DFT results

Compound, Symmetry, Case, Theory, Remark, Result, lab value
CaV2PdO8, P-3, -, PBEsol, doubtful, average electron effective mass 2.90 mₑ, -
GeORb2SSe, "C2/m, No. 12", -, HSE06, -, calculated E_gap 3.62 eV, -
1L PtSe2 on a ZrSiSe electrode, -, -, r2SCAN+rVV10 with HSE06 band edges, "this method failed a lab check: a barrier's change between two contacts, against spectra", n-type barrier height 0.921 eV; p-type barrier height 0.821 eV, -
C18H13AuFP, "P-1, No. 2", -, r2SCAN + SOC, -, r²SCAN energy gap with spin-orbit interaction 3.01 eV, -
SnO2, Pnma, -, r2SCAN, -, average volume per atom 13.2 Å³ per atom, SnO2 (P42/mnm): volume 11.92 Å³/atom (diffraction)
AgAlP2SSe5, "P1, No. 1", -, HSE06+D3, -, calculated lowest direct band-gap energy E_dir 2.526 eV, -
silver aluminum sulfide (AgAlS2), "P3m1, No. 156", -, "r2SCAN, without spin-orbit coupling, over all directions", -, average electron effective mass 0.27 mₑ, -
Fe3Li5Mn2O10, "P-1, No. 2", -, r2SCAN+U, -, energy above the ground-state hull 40 meV/atom; calculated density 4.27 g/cm3, -
Bi2CaO6, "P-31m, No. 162", -, PBEsol, -, average volume per atom 14.7 Å³ per atom, -
O2RbY, "R-3m, No. 166", 300 K, r2SCAN, -, size of cubic forces relative to harmonic forces in per cent for classical thermal motion 18; four-phonon percentage of the total scattering rate of heat-carrying phonons 13; off-diagonal contribution to lattice thermal conductivity in percent 2, -
laitakarite (Bi4Se3), R-3m, +1.2% uniaxial strain along [11-20], r2SCAN+D3(BJ), -, average volume per atom 30.7 Å³ per atom, unstrained Bi4Se3 (R-3m): volume 30.08 Å³/atom (diffraction)
Ir7PtRh2, "P-1, No. 2", -, r2SCAN, -, formation energy 0.01 eV atom⁻¹, -
FeTa2V3, "R-3m, No. 166", -, r2SCAN, -, modulus of the vanadium nuclear quadrupole coupling e²Qq/h 1.66 MHz; highest pure quadrupole resonance frequency of vanadium 0.350 MHz; electric field gradient Vzz at Fe -1.25 ×10²¹ V/m²; (Vxx − Vyy)/Vzz at the Fe site 0.00, -
BaO7Sr2Ti2, "I4/mmm, No. 139", -, r2SCAN shifted to the HSE06 gap, -, refractive index in the long-wavelength limit 2.14; electronic part of the relative permittivity (εel) 4.60; n(589 nm) 2.22; static electronic birefringence 0.028; birefringence at 589 nm 0.031; Abbe number Vd 21, -
V2PtC, P63/mmc, -, r2SCAN, -, formation energy -0.64 eV atom⁻¹, -
"InP (100) (F-43m)/CdSe (100) (F-43m) heterojunction, lattice match 4", -, -, r2SCAN+rVV10, this method missed its lab check, conduction band offset Ec(InP) − Ec(CdSe) 0.18 eV, -
AlLa2Ni4Si, "P-3m1, No. 164", -, r2SCAN, -, partial DOS of La 5d states at EF per eV and La atom 0.77; partial DOS of La 4f states at EF per eV and La atom 0.092; partial DOS of Ni 3d states at EF per eV and Ni atom 0.54; partial DOS of Al 3p states at EF per eV and Al atom 0.77; partial DOS of Si 3p states at EF per eV and Si atom 0.50, -
AlMg2O6V, "R3, No. 146", "temperature: 300, grain: 20", Boltzmann equation in the hybrid HSE06, -, "HSE06-BTE ⟨κl⟩ at 300 K 8.12 W m-1 K-1; lowest directional lattice thermal conductivity at 300 K from the Boltzmann transport equation with HSE06 7.76 W m-1 K-1; κL,max/κL,min at 300 K (HSE06, BTE) 1.07; avg. phonon linewidth/frequency (300 K, BTE, HSE06) 2.17 %; relative coherence contribution to the lattice thermal conductivity at 300 K (BTE, HSE06) 7.24 %; average lattice thermal conductivity at 300 K for a grain size of 20 nm (HSE06) 3.7 W m-1 K-1", -
C6Fe21Mo2, "Fm-3m, No. 225", -, r2SCAN, -, calculated density 8.22 g/cm3; energy relative to competing phases 164 meV/atom; crystal binding energy relative to isolated atoms 5.20 eV atom⁻¹; Fermi-level density of states 0.56 per eV per atom, -
TiAl4, I4/m, -, PBEsol, -, calculated E_gap 0.00 eV, -
AgBaFPo, "P4/nmm, No. 129", -, r2SCAN+rVV10, -, 2p orbital population per F atom (occupied states) 5.7; barycentre of the filled part of the F 2p band referenced to the valence band edge Ev -5.64 eV, -
AgGaMgSe3, "Cm, No. 8", substitutional vanadium impurity at the Mg site, r2SCAN+rVV10 with HSE06 band edges, -, trap level Et − Ev (+/0) 0.68 eV; trap depth Ec − Et (+/0) 0.61 eV, -
CaCsN3O6, "R3, No. 146", -, r2SCAN, -, elastic constant C11 44.9 GPa; elastic constant C12 17.3 GPa; elastic constant C13 23.3 GPa; elastic constant C33 43.8 GPa; elastic constant C44 19.7 GPa; elastic constant C14 5.7 GPa, -
CoCrMg14O16, "Pmmm, No. 47", -, r2SCAN+U, -, calculated E_gap 0.00 eV, -
Ba6IrPt2, "R-3, No. 148", -, r2SCAN, -, imaginary part of the interband dielectric function at 3 eV 7.7; imaginary part of the interband dielectric function at 5 eV 3.1, -
Ba2HfO4, I4/mmm, -, r2SCAN, -, in-plane (ab) electron effective mass 0.49 mₑ; electron effective mass me* along the c direction 0.78 mₑ, -
Ag3CaSn4Sr2, "P-4m2, No. 115", -, r2SCAN, -, electric field gradient Vzz at Sr 2.81 ×10²¹ V/m²; (Vxx − Vyy)/Vzz at the Sr site 0.51; modulus of the strontium nuclear quadrupole coupling e²Qq/h 20.8 MHz; highest pure quadrupole resonance frequency of strontium 3.38 MHz; electric field gradient Vzz at Ca -1.48 ×10²¹ V/m²; (Vxx − Vyy)/Vzz at the Ca site 0.00, -
As2K3LaO8, "P21, No. 4", -, r2SCAN, -, static dielectric constant ε0 10.7, -
IrScTe3, "Pca21, No. 29", -, r2SCAN, -, calculated density 7.99 g/cm3; energy relative to competing phases 224 meV/atom; crystal binding energy relative to isolated atoms 4.25 eV atom⁻¹; Fermi-level density of states 0.04 per eV per atom, -
ordered Sn0.75Ge0.25O2, "Immm, No. 71", Mn(Sn), "the study of a defect (r2SCAN, against HSE06's band edges)", -, "formation energy of the defect with the Fermi level at mid-gap, under growth conditions that favour it 0.22 eV", -
copper aluminum disulfide (CuAlS2), "P-42m, No. 111", -, r2SCAN, -, elastic shear modulus 22 GPa; modulus of elasticity in tension 54 GPa, -
Ca2Se4Si, "P21/m, No. 11", -, r2SCAN+rVV10, -, energy above the ground-state hull 50 meV/atom; crystal binding energy relative to isolated atoms 4.37 eV atom⁻¹; calculated density 4.01 g/cm3, -